| crystal | space group | system | experimental value | functional | result |
|---|---|---|---|---|---|
| HgISr | P4/nmm | - | - | r²SCAN+rVV10 | lowest of the three principal plasma energies 0.68 eV; solar absorption efficiency of a flat surface 58 %; quasi-static Q_LSPR (−ε_1/ε_2) at 633 nm 0.00; reflectivity at 633 nm 32 % |
| rock-salt ScN | Fm-3m | at 6 GPa | - | DFT-PBEsol | density of electronic states g(E) within roughly 0.2 eV on either side of the Fermi level 0.032 states/eV per atom |
| CdCsSbSe3 | P21/c | - | - | the study of doping limits (r²SCAN+rVV10, against HSE06's band edges) | depth of the n-type pinning level below the bottom of the conduction band 0.76 eV |
| As2BrITe2 | P3m1 | - | - | DFT-r2SCAN | electronic part of the relative permittivity (ε_el) 14.32 |
| Au5Sn | R32 | - | volume = 17.88 Å³/atom (diffraction) | DFT-r2SCAN | volume 18.4 Å³/atom |
| As4Mg3Na4Zn | I-42m | - | - | DFT-PBEsol | density 3.336 g cm⁻³; mean nearest-neighbour (NN) spacing 2.753 angstrom; a-axis lattice constant 6.090 angstrom; c-axis length 14.22 angstrom; average distance d_avg from Mg to the 4 nearest atoms 2.665 angstrom; average distance d_avg from Zn to the 4 nearest atoms 2.622 angstrom |
| MnFePt2Ni4 | Pmm2 | - | - | PET-OMat-S (machine-learned potential) | lowest ω_opt(Γ) (< 0 if imaginary) 97.98 cm-1 |
| TlYS2 | R-3m | - | - | DFT-r2SCAN | density 5.66 g cm⁻³; energy above the convex hull of competing phases -34 meV/atom; cohesion energy 4.76 eV/atom |
| chalcopyrite CuInSe2 | - | (110) surface plane, 6.1 Å thick film | CuInSe2 (chalcopyrite, I-42d): surface electron affinity = 4.7 eV | DFT (LDA) | surface electron affinity 4.67 eV |
| HfS2 | - | isolated sheet | - | HSE06@PBE | IP 7.54 eV |
| Mn2O3 | R-3 | transition: Néel | - | r²SCAN+U fit to orders, mean field | T_N^MF (total-energy mapping) 208 K |
| CuNa3S6Sn2 | P63 | - | - | DFT-r2SCAN | magnetic moment 0.00 μ_B/atom |